Experimental results

Task: give the experimental result for Ca3TaGa3Si2O14 (P321, along c, 296 K).
Answer: static permittivity 22.04